Computed values

Compound	Symmetry	System	Functional	Result	lab value
SrRhAl<sub>4</sub>Si<sub>2</sub>	No. 123	-	DFT-r2SCAN	worst-axis ρ<sub>0λ</sub> 41.5 ×10⁻¹⁶ Ω m²	-
KIn<sub>3</sub>S<sub>5</sub>	No. 12	-	DFT-r2SCAN	principal component of the electric field gradient at the potassium site -0.71 ×10²¹ V/m²; η<sub>Q</sub>(K) 0.26; K NQCC (absolute value) 1.04 MHz; highest ν<sub>NQR</sub>(K) 0.525 MHz	-
LaTiNbO<sub>6</sub>	No. 163	-	DFT-r2SCAN	La 5d orbital occupancy per atom 1.0; VBM-referenced center of mass of the occupied La 5d partial DOS -2.58 eV; La 4f orbital occupancy per atom 0.2; VBM-referenced center of mass of the occupied La 4f partial DOS -1.48 eV; Ti 3d orbital occupancy per atom 1.9; VBM-referenced center of mass of the occupied Ti 3d partial DOS -2.87 eV	-
NaAuThSe<sub>3</sub>	No. 63	-	r2SCAN+rVV10	energy separation between the two highest valence bands 0.10 eV	-
K<sub>3</sub>CaCe<sub>2</sub>O<sub>6</sub>	No. 12	-	r2SCAN+U	elastic stiffness C44 30.8 GPa; elastic stiffness C55 31.0 GPa; elastic stiffness C66 52.9 GPa; elastic stiffness C15 -1.0 GPa; elastic stiffness C25 1.5 GPa; elastic stiffness C35 0.4 GPa	-
SrCuSb	No. 194	-	HSE06 + spin-orbit coupling	n<sub>i</sub> at 300 K 1.5e+17 per cm³; n<sub>i</sub> at 600 K 3.9e+18 per cm³; n<sub>i</sub> at 900 K 1.6e+19 per cm³	-
KMnICl<sub>2</sub>	No. 11	-	r2SCAN+U+rVV10	effective mass of electrons 7.30 m₀	-
MgZn<sub>3</sub>Ga	No. 11	-	DFT-r2SCAN	optical reflectivity R at 450 nm 79 %; optical reflectivity R at 550 nm 76 %; optical reflectivity R at 633 nm 73 %; optical reflectivity R at 650 nm 74 %	-
CoRuAl<sub>2</sub>	No. 123	-	DFT-r2SCAN	real part ε<sub>1</sub> of the complex permittivity for 633 nm light 4.5; imaginary part of the dielectric function at 633 nm 15	-
SrHfO<sub>3</sub>	No. 161	on the lattice of SrTiO3	DD-RSH-CAM	calculated minimum vertical band gap 7.598 eV	SrHfO3 (Pnma): band gap 6.1 eV (film, spectroscopic ellipsometry)
Cd<sub>2</sub>Mg<sub>5</sub>S<sub>7</sub>	No. 160	-	DFT-r2SCAN	C<sub>13</sub> 40.03 GPa; C<sub>33</sub> 100.1 GPa; C<sub>44</sub> 17.08 GPa; Voigt-Reuss-Hill Poisson ratio ν<sub>VRH</sub> 0.351; aggregate compressional wave velocity V<sub>P</sub> 5.463 km/s; polycrystalline shear wave velocity 2.616 km/s	-
Mg<sub>5</sub>VO<sub>6</sub>	No. 12	-	r2SCAN+U	average on-site force constant of Mg 185 N/m; average on-site force constant of V 282 N/m; average on-site force constant of O 197 N/m	-